compound & symmetry & system & method & result & observed \\
\hline
tetragonal CaAu3Si & P4/nmm & - & DFT-r2SCAN & energy above the convex hull 5 meV per atom; cohesive energy per atom 3.96 eV atom⁻¹; electronic DOS g(EF) 0.41 per eV per atom; Sommerfeld parameter γ from the bare DOS at EF 4.75 mJ/(mol K²); density 10.74 g cm⁻³; formation energy with SOC -0.567 eV atom⁻¹ & - \\
Zr6RuTe2 & P-62m & - & DFT-r2SCAN & energy above the convex hull 1 meV per atom; cohesive energy per atom 5.66 eV atom⁻¹; electronic DOS g(EF) 0.67 per eV per atom; Sommerfeld parameter γ from the bare DOS at EF 14.22 mJ/(mol K²); density 7.69 g cm⁻³; formation energy with SOC -0.658 eV atom⁻¹ & - \\
monoclinic vanadium sesquioxide (V2O3) & - & - & harmonic phonons (r2SCAN+U, with PBEsol+U's Born charges) & upper limit over lower limit of the lowest-frequency gap in the r2SCAN+U phonon spectrum (set to 1 without a gap) 1; zero-point energy (r2SCAN+U) 72.3 meV per atom; lattice vibrational entropy at 298 K from r²SCAN+U harmonic phonons 76.0 J/(mol K); harmonic lattice specific heat at T = 298 K at the r²SCAN+U level 92.5 J/(mol K) & V2O3 (R-3c): heat capacity = 103.2 J/(mol K) (298.15 K, evaluated compilation); V2O3 (corundum, R-3c): standard entropy = 23.5 cal/(mol K) (298.15 K) \\
Sr2LaPd & P4/nmm & - & DFT-r2SCAN & energy above the convex hull 32 meV per atom; cohesive energy per atom 3.30 eV atom⁻¹; electronic DOS g(EF) 0.72 per eV per atom; Sommerfeld parameter γ from the bare DOS at EF 6.76 mJ/(mol K²); density 4.15 g cm⁻³ & - \\
trigonal PtNi2Cu3 & P3m1 & - & PBEsol+DMFT & coefficient of the T-linear term in the electronic heat capacity 31.422 mJ/(mol K²) & - \\
rhombohedral ordered GeSe0.5S0.5 & R3m & - & r2SCAN+rVV10 & vib. entropy (50 K) 14.2 J/(mol K); vib. entropy (100 K) 31.8 J/(mol K); vib. entropy (200 K) 58.8 J/(mol K); vib. entropy (298 K) 77.0 J/(mol K); vib. entropy (600 K) 110.8 J/(mol K); vib. entropy (1000 K) 136.0 J/(mol K) & - \\
tetragonal RuAu2O5 & I4mm & using the RuCu2O5 cell parameters & PBEsol+DMFT & coefficient of the T-linear term in the electronic heat capacity 26.720 mJ/(mol K²) & - \\
cubic WIr7 & Fm-3m & - & DFT-r2SCAN & energy above the convex hull 41 meV per atom; cohesive energy per atom 7.38 eV atom⁻¹; electronic DOS g(EF) 0.63 per eV per atom; Sommerfeld parameter γ from the bare DOS at EF 11.84 mJ/(mol K²); density 22.13 g cm⁻³; formation energy with SOC -0.140 eV atom⁻¹ & - \\